Computed values

r2SCAN run on zirconium titanium oxide ZrTiO4 (P21212) finished: formation energy = -3.48 eV/atom; vs experiment: ZrTiO4 (alloy, Pbcn): formation enthalpy -2024 kJ/mol, or -3.496 eV/atom (298.15 K, oxide-melt solution calorimetry)
GFN1-xTB (tight binding) run on zinc-blende GaAs, pressure: 2 GPa finished: V/N = 23.2 Å3/atom; vs experiment: GaAs (F-43m) at ambient pressure: volume 22.59 Å³/atom (diffraction)
isotropic Eliashberg theory in PBEsol run on La-Cu-Cd compound La2Cu2Cd (P4/mbm) finished: superconducting Tc within the isotropic approximation to Eliashberg theory = 2.3 K
HSE06@PBE run on lithium barium arsenide LiBaAs (P-6m2), pressure: 1 GPa finished: calculated band gap = 1.22 eV
r2SCAN+rVV10 run on NaReP2 (P63/mmc) finished: density = 6.63 g/cc, energy relative to competing phases = 8 meV per atom, cohesive energy Ec = 4.51 eV/atom
rev-vdW-DF2 run on LiGaSe2 (P3121) finished: magnetic moment per atom = 0.00 μB/atom
r2SCAN run on Ti2AsN (P63/mmc) finished: magnetic moment per atom = 0.00 μB/atom
a calculation of effective masses (r2SCAN on HSE06's structure, without spin-orbit coupling) run on ZnInPS (Pmn21) finished: hole effective mass in the lightest direction = 0.14 m_e, splitting between the top two valence bands at the VBM = 0.46 eV, smallest vertical gap to the next band up among states near the conduction band edge = 0.74 eV, closest approach in energy of the top valence band to the next lower band around the VBM = 0.40 eV, r2SCAN mean effective mass m* of the heavier carrier type = 0.34 m_e
r2SCAN+rVV10 run on thallium bismuth antimonide TlBiSb (P63/mmc) finished: magnetic moment per atom = 0.00 μB/atom
PBE run on SnGe2SeTe2 (Cm), neutral Ge-on-Sn antisite, 24-atom cell, from the pure elements (remark: doubtful: it includes the strain energy of another functional's geometry) finished: E_f = 0.28 eV
PBEsol run on lithium aluminum germanide LiAlGe (P4/nmm) finished: V/N = 17.9 Å3/atom; vs experiment: LiAlGe (F-43m): volume 17.81 Å³/atom (293 K, diffraction)
r2SCAN+rVV10 run on CaLaOCl3 (Cmmm) finished: calculated band gap = 3.92 eV
r2SCAN+U run on strontium cobalt oxide SrCoO3 (I4/mmm) finished: formation energy = -1.88 eV/atom
r2SCAN+D3(BJ) run on gallium sulfide GaS (R-3m), 2D form, N = 3 layers finished: cleavage energy Ecl = 0.28 J/m2
r2SCAN run on tantalum vanadium boride Ta3V2B2 (Cmmm) finished: V/N = 12.9 Å3/atom
r2SCAN+U+rVV10 run on V5O4F2 (P-3m1) finished: calculated Eg (direct) = 2.89 eV
PBE run on WMoS3Te (P3m1), neutral S vacancy defect (VS) (site 6 of 6), 48-atom simulation cell finished: calculated occupied-unoccupied gap = 0.000 eV
PBEsol+DMFT at 600 K with a fixed double counting run on Co5Ga3 (Cmmm), double counting: fixed, kelvin: 600 finished: magnetic-ion contribution to the states at the poorer edge of the DMFT gap (0 if there is no gap or a wide band sets it) = 0.0 %
PBEsol run on BaFe2Si2O8 (P-3) finished: magnetic moment per atom = 0.00 μB/atom
r2SCAN+rVV10 run on Pt2SbTe2 (P63/mmc) finished: density = 10.98 g/cc, energy relative to competing phases = 31 meV per atom, cohesive energy Ec = 4.42 eV/atom, electronic density of states at the Fermi level N(EF) = 0.34 per eV per atom
r2SCAN+rVV10 run on mercury gallium selenide Hg3Ga4Se9 (C2) finished: density = 6.44 g/cc, energy relative to competing phases = 12 meV per atom, cohesive energy Ec = 2.96 eV/atom
PBEsol run on Sc-Ga-Al compound ScGa2Al3 (P4/mmm) finished: density = 4.43 g/cc, electronic density of states at the Fermi level N(EF) = 0.46 per eV per atom
PBEsol run on TaCoCuAl (Pmm2) finished: V/N = 13.4 Å3/atom
r2SCAN+rVV10 run on CsCu2IBr2 (Pm) finished: energy relative to competing phases = -6 meV per atom